With r2SCAN+U, we obtain for trigonal KNaPuF6 [P-31c, trigonal] a calculated bandgap energy of 2.26 eV.
In experiments on As2S3 (phase not stated), the band gap is 2.5 eV (single crystal, indirect, optical absorption). With HSE06, we obtain for orthorhombic As2S3 [Pnma, orthorhombic] a calculated bandgap energy of 1.79 eV.
With vdW-DF-C09, we obtain for the (100) surface of TiMnO4 [I-4m2] (7.4 Å film) a calculated bandgap energy of 0.34 eV.
Calculations on monoclinic NaPuGe2Br8 [P2/m, monoclinic] with HSE06 yield a calculated bandgap energy of 2.72 eV.
Calculations on rhombohedral Sr2SbTaO6 [R-3, rhombohedral] (at 6 GPa) with GW (G0W0 from PBEsol) yield a calculated bandgap energy of 2.10 eV.
Calculations on the (001) facet of monoclinic Ta2MoGe2Si4 [C2, monoclinic] (13.2 Å film) with r2SCAN yield a calculated bandgap energy of 0.00 eV.
Experiment gives SnSe2 (1T layered hexagonal (trigonal), P-3m1) a band gap of 1.21 eV (77.6 K, scanning tunneling spectroscopy). Calculations on tetragonal SnSe2 [I-42d, tetragonal] with PBEsol+D3(BJ) yield a calculated bandgap energy of 1.37 eV.
With HSE06, we obtain for tetragonal ScAl4As5 [I-4, tetragonal] (on the lattice of GaAl4As5) a calculated bandgap energy of 2.26 eV.
Calculations on NaGaPH [P3m1] with DD-RSH-CAM yield a calculated bandgap energy of 2.86 eV.
With r2SCAN, we obtain for hexagonal La8CoIn3 [P63mc, hexagonal] a calculated bandgap energy of 0.00 eV.
With HSE06+D3(BJ), we obtain for cubic CsSrH3 [Pm-3m, cubic] a calculated bandgap energy of 3.86 eV.
With an optimally tuned hybrid with spin-orbit coupling, we obtain for trigonal BaSb2O6 [P-31m, trigonal] a calculated bandgap energy of 5.90 eV.
With HSE06, we obtain for monoclinic Ga2Si2O7 [C2/m, monoclinic] a calculated bandgap energy of 5.74 eV.
With HSE06, we obtain for Si2N3H [Cmc21] a calculated bandgap energy of 6.68 eV.
Calculations on Fe2Sn [P63/mmc] with HSE06 yield a calculated bandgap energy of 0.00 eV.
Calculations on BaEu(CN2)Br2 [Cm] with HSE06 yield a calculated bandgap energy of 3.11 eV.
Calculations on hexagonal ordered Hf0.5Zr0.5Se [P-6m2, hexagonal] with HSE06 yield a calculated bandgap energy of 0.00 eV.
With optB88-vdW, we obtain for tetragonal YFe2Ga2C [P4/mmm, tetragonal] (-1.5% biaxial strain in the (001) plane) a calculated bandgap energy of 0.00 eV.
With r2SCAN, we obtain for Cr5Ni3 [Cmmm] a calculated bandgap energy of 0.00 eV.
In experiments on BeO (P63mc), the band gap is 10.6 eV. With LDA, we obtain for rock-salt BeO a calculated bandgap energy of 8.61 eV.
Calculations on orthorhombic CsNaAs3 [Fmmm, orthorhombic] with HSE06 yield a calculated bandgap energy of 0.00 eV.
Calculations on monoclinic K2CuGa3Se6 [C2/c, monoclinic] with r2SCAN0 yield a calculated bandgap energy of 3.32 eV.
Experiment gives HfO2 (phase not stated) a band gap of 5.8 eV. Calculations on orthorhombic-I HfO2 with DD-r2SCANH yield a calculated bandgap energy of 6.57 eV.
With WC, we obtain for cubic KRbHgTe [F-43m, cubic] a calculated bandgap energy of 1.86 eV.
Experiment gives LaRhSi2 (oC16 (CeNiSi2 type), Cmcm) a band gap of 0 eV (a metal, no gap). Calculations on monoclinic LaRhSi2 [P21/m, monoclinic] with PBEsol yield a calculated bandgap energy of 0.00 eV.
Calculations on triclinic Au2MgSiSeTe3 [P1, triclinic] with LDA yield a calculated bandgap energy of 0.79 eV.
With r2SCAN, we obtain for rhombohedral La2PdAgO6 [R-3, rhombohedral] (on the lattice of La2PdCuO6) a calculated bandgap energy of 0.00 eV.
With LDA, we obtain for tetragonal RbNa2SbO4 [I-42m, tetragonal] (+2% biaxial strain in the (001) plane) a calculated bandgap energy of 2.57 eV.
With HSE06, we obtain for a (100) film of Ta4Co5 (about 12 Å thick ({110} on the underlying cubic axes), with Ru for the outermost Co) a calculated bandgap energy of 0.00 eV.
Calculations on Pt5SiSb [P4/mmm] with r2SCAN yield a calculated bandgap energy of 0.00 eV.
With r2SCAN, we obtain for the (100) facet of tetragonal ZrNb2N [P4/nmm, tetragonal] (6.6 Å film) a calculated bandgap energy of 0.00 eV.
With HSE06, we obtain for tetragonal AgPdO2 [I4122, tetragonal] a calculated bandgap energy of 1.31 eV.